Calculated properties

triclinic TiNaSi2O6 | r2SCAN+U | highest phonon frequency 1151 cm-1 | highest longitudinal phonon frequency at gamma 1149 cm-1 | mean phonon frequency 471 cm-1 | Debye temperature of the mean phonon frequency 904 K | widest phonon gap 101 cm-1 | zero point energy 87.6 meV/atom
CoV5P6O24 (No. 1) | r2SCAN+U | electron density of states mass 12 m_e | effective density of conduction states at 300 K 1e+21 per cm³ | distance to the next conduction band of its spin 0.51 eV | distance to the conduction bottom of the other spin 0.27 eV | hole mass 23 m_e | hole density of states mass 8.5 m_e
Hf3Mn2Zn (P4/mmm) | r2SCAN | nearest neighbours (Hf–Mn) 2.82 Å | nearest neighbours (Hf–Zn) 2.86 Å
Sc5Mn (C2/m) | r2SCAN (remark: metallic, and in good metals electrons carry most of the heat) | bulk over shear modulus 1.70 | longitudinal sound speed 5.52 km/s | transverse sound speed 3.17 km/s | mean sound speed 3.52 km/s | Debye temperature 368 K | minimum lattice thermal conductivity 0.81 W/(m K)
P2SSe2 (No. 166) | LDA | lowest optical phonon at the zone centre (negative if imaginary) 87.27 cm⁻¹
Sn2SSe (No. 26) | LDA | theoretical smallest direct gap 0.903 eV
Al2ScYN4 (No. 10) | evGW0@r2SCAN | theoretical smallest direct gap 1.800 eV
Ni6WV (No. 25) | r2SCAN | elastic constant (C11) 447 GPa | elastic constant (C12) 139 GPa | elastic constant (C13) 165 GPa | elastic constant (C22) 454 GPa | elastic constant (C23) 181 GPa | elastic constant (C33) 417 GPa
Re2YbO8 (No. 164) | r2SCAN+rVV10 | volume 15 Å³/atom
GaSr2SbO6 (No. 225), electrons | r2SCAN with spin–orbit coupling | Seebeck coefficient at 900 K (doping 1e+18 per cm³) -450 μV/K | Seebeck coefficient at 900 K (doping 1e+19 per cm³) -256 μV/K | Seebeck coefficient at 900 K (doping 1e+20 per cm³) -96 μV/K
Zn3Pd2Sr3 (No. 63) | r2SCAN | absorption of a small sphere in water (400 to 700 nm) 30 μm²/μm³ | absorption of a small sphere in water (700 to 1350 nm) 5.8 μm²/μm³
Ni3KF10 (No. 121) | PBE+U | largest spin moment on one atom 2.290 μB
AgPtTi4 (No. 123) | MACE-MPA-0 (machine-learned potential) | formation energy -0.4 eV/atom
S (Cmcm), at 8 GPa | r2SCAN+D3(BJ) (remark: without LO-TO splitting) | highest zone-center phonon 769 cm-1 [experimental value: S (Fddd) at ambient pressure: highest zone-centre phonon 477 cm⁻¹ (the highest of the modes with A_g symmetry, below 20 K, by vibrational spectroscopy)]
Pt3Ru (No. 47) | PBEsol | electron-phonon coupling constant λ 0.441 | electrons' mean free path at 300 K 5.274 nm
beta-SnCsBr3 | r2SCAN+rVV10 | mean Bader charge (Cs) 0.88 e | mean Bader charge (Sn) 1.18 e | mean Bader charge (Br) -0.69 e
RhPt3B2 (Pm) | r2SCAN | colour CIELAB (L*) 76 | colour CIELAB (a*) -1 | colour CIELAB (b*) 6 | colour CIELAB (C*) 6
Sn2AgCa (No. 63) | r2SCAN | unscreened plasma energy of free electrons 4.70 eV | least unscreened plasma energy over polarisations 3.80 eV | lowest plasmon 11.99 eV | plasmonic quality −ε1/ε2 at 633 nm 0.02 | sunlight absorbed by an opaque piece 41 % | daylight through a 10 nm film 26 %
tetragonal scheelite VBiO4, vanadium on the Bi site | DD-RSH-CAM | transition level below conduction band (+2/+1) 3.81 eV | transition level above valence band (+1/0) 1.31 eV | transition level below conduction band (+1/0) 2.59 eV | transition level above valence band (0/-1) 2.54 eV | transition level below conduction band (0/-1) 1.36 eV
C18S2F10 (No. 2) | r2SCAN+rVV10 | electron density of states mass 3.0 m_e | effective density of conduction states at 300 K 1.3e+20 per cm³ | distance to the next conduction band 0.45 eV | hole mass 5.1 m_e | hole density of states mass 5.9 m_e | effective density of valence states at 300 K 3.6e+20 per cm³
Se2S (No. 4) | r2SCAN and r2SCAN+rVV10 (remark: signs depend on the cell's orientation) | electrons' part of the Pockels coefficient (r22) 3.33 pm/V | electrons' part of the Pockels coefficient (r63) 3.30 pm/V | electrons' part of the Pockels coefficient (r41) 2.08 pm/V | electrons' part of the Pockels coefficient (r52) 1.54 pm/V | electrons' part of the Pockels coefficient (r43) 0.20 pm/V | electrons' part of the Pockels coefficient (r61) 0.56 pm/V
C18H14Cl2PdS2 (No. 2) | r2SCAN+rVV10 | electron density of states mass 9.1 m_e | effective density of conduction states at 300 K 6.9e+20 per cm³ | distance to the next conduction band 0.00 eV | hole mass 26 m_e | hole density of states mass 9.8 m_e | effective density of valence states at 300 K 7.7e+20 per cm³
Ni8W (No. 139) | PBEsol+DMFT | theoretical band gap 0.0 eV
IrTiLa (No. 129) | r2SCAN | quadrupole coupling size (Ti) 18.8 MHz | highest NQR line (Ti) 4.03 MHz